Simulation summary

Ti4Mo3 (Cm), (010) surface, 4.7 Å film by hybrid DFT (HSE06) -> density of states within about 0.2 eV of the Fermi level 0.785 states/eV per atom
RbMnP (P4/nmm) by DFT (LDA) -> density of states within about 0.2 eV of the Fermi level 0.775 states/eV per atom, spin polarisation near the Fermi level -46.77 %, largest spin moment on one atom 1.839 μB [expt.: ordered moment 3.87 μB (powder, for Mn, 12.5 K, neutron diffraction)]
RuPdAs (F4̄3m), cell parameters taken from RuPdP by DFT (r2SCAN) -> density of states within about 0.2 eV of the Fermi level 0.362 states/eV per atom, mean Fermi velocity 7.710 10⁵ m/s
Sc3Zr (Pm-3m) by DFT (LDA) -> density of states within about 0.2 eV of the Fermi level 1.379 states/eV per atom
Ti₄V (I4/m) by vdW-DF-C09 -> density of states within about 0.2 eV of the Fermi level 1.929 states/eV per atom
CaCu4Zn2 (I4/mmm), on the lattice of CaAg4Zn2 by HISS -> density of states within about 0.2 eV of the Fermi level 0.286 states/eV per atom
HfV2C2 (R-3m) by r²SCAN+rVV10+SOC -> density of states within about 0.2 eV of the Fermi level 0.377 states/eV per atom
HfZrSi2 (Amm2), on the lattice of HfZrGa2 by TASK -> density of states within about 0.2 eV of the Fermi level 0.240 states/eV per atom, mean Fermi velocity 4.754 10⁵ m/s
ZrAu2 (I4/mmm), on the lattice of NbAu2 by DFT (PBEsol) -> density of states within about 0.2 eV of the Fermi level 0.723 states/eV per atom, mean Fermi velocity 6.219 10⁵ m/s
IrCo₅ (P6̄2m), strained +2.4% in shear between [11̄00] and [0001] by DFT (PBEsol) -> density of states within about 0.2 eV of the Fermi level 1.223 states/eV per atom, spin polarisation near the Fermi level -8.56 %, largest spin moment on one atom 1.653 μB, energy relative to the unstrained cell 2.289 meV/atom, shear stress 2.741 GPa
YHf2Rh3 (P4/mmm) by HISS+SOC -> density of states within about 0.2 eV of the Fermi level 0.352 states/eV per atom
GeSbTe₃ (R3m) by vdW-DF2 -> density of states within about 0.2 eV of the Fermi level 0.521 states/eV per atom